| Element | Atomic electron affinity (eV) |
|---|---|
| sodium | 0.55 |
| magnesium | unbound |